YHfIrO$_6$ (No. 163) / DFT (r2SCAN) / enthalpy of formation -2.6 eV/atom
ZrMo$_2$B$_2$ (No. 139) / DFT (r2SCAN) / enthalpy of formation -0.5 eV/atom
C$_{14}$H$_{16}$O$_3$S (No. 2) / r2SCAN+rVV10 / enthalpy of formation -0.2 eV/atom
L21 TiPd$_2$In / MS-B86bl (remark: doubtful: it includes the strain energy of another functional's geometry) / enthalpy of formation -0.6 eV/atom
InGa$_4$N$_3$Bi$_2$ (No. 160) / DFT (PBEsol) / enthalpy of formation -0.1 eV/atom
AuCuGaAl (No. 216) / DFT (r2SCAN) / enthalpy of formation 0.0 eV/atom
PdMg$_5$ (No. 189) / SevenNet-0 (machine-learned potential) / enthalpy of formation -0.2 eV/atom
SmErS2Br2 (Pmm2) / r2SCAN+rVV10 / enthalpy of formation -2.3 eV/atom
GeS$_2$ (No. 55) / r2SCAN+rVV10 / enthalpy of formation -0.4 eV/atom [measured: GeS2 (P21/c): formation enthalpy = -125 kJ/mol (at 298 K, by fluorine bomb calorimetry)]
rock-salt TaC / r2SCAN+rVV10 / enthalpy of formation -0.7 eV/atom [measured: formation enthalpy = -34 kcal/mol, or -0.737 eV/atom (cubic face-centered)]
AlGa$_5$Si$_6$P$_6$ (No. 8) / hybrid DFT (HSE06) / enthalpy of formation -0.3 eV/atom
B2 ZrRu / r2SCANh / enthalpy of formation -0.8 eV/atom [measured: formation enthalpy = -150 kJ/mol (calorimetry)]